Crystal  Symmetry  System  Method  Remark  Result  measured
chalcopyrite ZnSiSb₂  -  (101) surface plane, top layer a half layer of Sb, then Zn, Sb and Si  r2SCAN+rVV10  -  offset of the empty surface band minimum below the bulk CBM 0.34 eV; isotropic surface stress f (tensile positive) 1.6 N/m  -
non-crystalline Hf₂Si₂N₂O₅  -  Mn_Si defect, site-averaged  hybrid DFT (HSE06)  this method missed its lab check in oxides; a learned potential made the glass  vertical transition level (-2 → -1) relative to the valence band maximum 0.88 eV; vertical transition level (-2 → -1), depth below the conduction band minimum 3.50 eV  -
Sr3VBr8  C222  -  r2SCAN+U+rVV10  -  Vzz(V) -0.65 ×10²¹ V/m²; asymmetry parameter of the electric field gradient at V 0.34; abs(CQ) for V 0.823 MHz; highest nuclear quadrupole resonance frequency of vanadium 0.174 MHz  -
rhombohedral FrLuSe₂  R3̄m, #166  -  r2SCAN+rVV10  -  ΔE_hull 0.0 meV/atom; ρ 7.35 g/cm^3; formation energy E_f calculated with spin–orbit coupling (SOC) -1.923 eV per atom  -
trigonal Hf₂N₂S  P3̄m1, #164  (0001) surface plane, top layer a half layer of S, then Hf  DFT (r2SCAN)  -  isotropic surface stress f (tensile positive) -0.5 N/m  -
γ-TaNO  -  -  CHGNet 0.3.0+D3(BJ) (machine-learned potential)  -  cell volume per atom 14 A^3/atom  volume = 13.51 Å³/atom (diffraction)
monoclinic HfTi₅N₅  C2/m, #12  -  DFT (r2SCAN)  -  5d orbital population per Hf atom (occupied states) 2.3; centroid of the occupied Hf 5d PDOS (EF = 0) -5.15 eV; 3d orbital population per Ti atom (occupied states) 2.6; centroid of the occupied Ti 3d PDOS (EF = 0) -3.07 eV; 2p orbital population per N atom (occupied states) 4.2; centroid of the occupied N 2p PDOS (EF = 0) -5.53 eV  -
tetragonal NbVF₆  I4/mmm, #139  +4.5% equibiaxial strain in (001), other strain components zero  v2-sregTM  -  largest single-site spin moment (m_max) 2.454 μ_B  -
B2 cobalt aluminide  Pm3̄m, #221  -  MEAM (force field)  without LO-TO splitting  top zone-centre optical mode 301 cm^-1  -
hexagonal Pt₂As  P6₃/mmc, #194  -  DFT (r2SCAN)  -  density of states at the Fermi energy 0.31 per eV per atom  -
tetragonal Ti₅Co₂Pd₁₃  P4/mmm, #123  -  DFT (r2SCAN)  -  formation enthalpy -0.6 eV per atom  -
rhombohedral Li₂Si  R3̄m, #166  holes  HSE06+SOC  -  S (300 K, doping 1e+18 cm⁻³) -3 uV/K; S (300 K, doping 1e+19 cm⁻³) -3 uV/K; S (300 K, doping 1e+20 cm⁻³) -3 uV/K; S (300 K, doping 1e+21 cm⁻³) -3 uV/K  -
Ca3Mg2Al4  C2/m  -  DFT (r2SCAN)  -  elastic modulus c46 -1.1 GPa  -
Ti2Ni2GaBi  I-42d  at 300 K  DFT (r2SCAN)  -  phonon frequency below which 50% of the heat is carried 54 cm^-1; phonon frequency below which 90% of the heat is carried 99 cm^-1  -
monoclinic CrPSe₂S₂  C2/m, #12  -  r2SCAN+rVV10  -  Cr a-axis RMS displacement at 298 K 0.084 Å; rms displacement of Cr along the b axis at 298 K 0.087 Å; u_rms,∥c(Cr, 298 K) 0.113 Å; P a-axis RMS displacement at 298 K 0.083 Å; rms displacement of P along the b axis at 298 K 0.096 Å; u_rms,∥c(P, 298 K) 0.109 Å  -
cubic TbAl₂ (terbium dialuminide)  Fd3̄m, #227  -  DFT (r2SCAN)  -  formation enthalpy -0.6 eV per atom  -
PtCuAg2  P4mm  -  DFT (r2SCAN)  -  density of states at the Fermi energy 0.32 per eV per atom  -
hexagonal HfPtAl  P6̄2m, #189  -  DFT (r2SCAN)  -  perceptual lightness L* 77; color coordinate a* 2; CIELAB b* 0.00; chroma C* 2  -
ZrPS  P4/nmm  -  DFT (r2SCAN)  -  average Bader volume per Zr atom 12.5 Å3; average Bader volume per P atom 17.0 Å3; average Bader volume per S atom 21.6 Å3  -
monoclinic ZrS₃ (zirconium trisulfide)  P2₁/m, #11  sheet, 1 ML  HSE06+BSE  -  binding energy of the lowest zero-momentum exciton 0.590 eV; E_opt (first bright exciton) 1.710 eV  -
TiP-type HfAs  P6₃/mmc, #194  -  DFT (r2SCAN)  without LO-TO splitting  top zone-centre optical mode 246 cm^-1  -
SrIrPdSn2  P4/nmm  -  DFT (r2SCAN)  -  formation enthalpy -0.7 eV per atom  -
orthorhombic Ca₃B₂N₄  Pnnm, #58  T = 300 K  DFT (r2SCAN)  -  lattice contribution to the thermal conductivity along a within one grain of size 100 nm 1.4 W/(m·K); phonon thermal conductivity in the b direction inside one 100 nm grain 1.4 W/(m·K); intragrain lattice thermal conductivity along c for a grain size of 100 nm 1.5 W/(m·K)  -
tetragonal Bi₂Se₂Te  I4/mmm, #139  -  HISS  -  DOS near EF (about ±0.2 eV) 0.236 states/eV per atom  -